Simulation summary

r²SCAN+rVV10 run on Sb4SeTe2 [R-3m] finished: 11 component of the elastic stiffness tensor in Voigt notation = 86.5 GPa, 12 component of the elastic stiffness tensor in Voigt notation = 23.7 GPa, 13 component of the elastic stiffness tensor in Voigt notation = 22.1 GPa, 33 component of the elastic stiffness tensor in Voigt notation = 30.9 GPa, 44 component of the elastic stiffness tensor in Voigt notation = 22.1 GPa, 14 component of the elastic stiffness tensor in Voigt notation = -12.4 GPa
GFN1-xTB (tight binding) run on B20 CoSi [P213], -1.2% uniaxial strain along [110] finished: min. optical phonon freq. at Γ (imag. as negative) = 166.4 cm-1
DFT-r2SCAN run on alpha-O7Si2Y2 finished: compression modulus = 137 GPa; vs measured: O7Si2Y2 (γ, P21/c): bulk modulus 112 GPa (ceramic)
PET-MAD-S 1.6 (machine-learned potential) run on Ag2SiTe3 [Cm], +6.75% shear strain between [100] and [010] finished: energy difference ΔE with respect to the unstrained lattice = 2.630 meV atom⁻¹, tangential stress = 0.409 GPa
DFT-HSE06 run on Cu2C4N2H3SCl [P-1] finished: computed energy band gap = 2.2 eV
PBE0 run on mullite-type Bi2Ga4O9 finished: compression modulus = 101 GPa; vs measured: bulk modulus 102 GPa (synchrotron powder XRD in diamond anvil cell)
DFT-r2SCAN run on GaIn5Zn [C2/c] finished: interband contribution to ε2 at 0.5 eV = 255, interband contribution to ε2 at 0.75 eV = 130, interband contribution to ε2 at 1 eV = 77, interband contribution to ε2 at 1.25 eV = 50, interband contribution to ε2 at 1.5 eV = 33, interband contribution to ε2 at 2 eV = 15
r²SCAN+SOC run on Ag3AsO4 [R3c] finished: spin splitting ΔEVB = 6 meV, valence-band linear Rashba/Dresselhaus spin-splitting coefficient = 0.08 eV Å, spin splitting ΔCB = 0.00 meV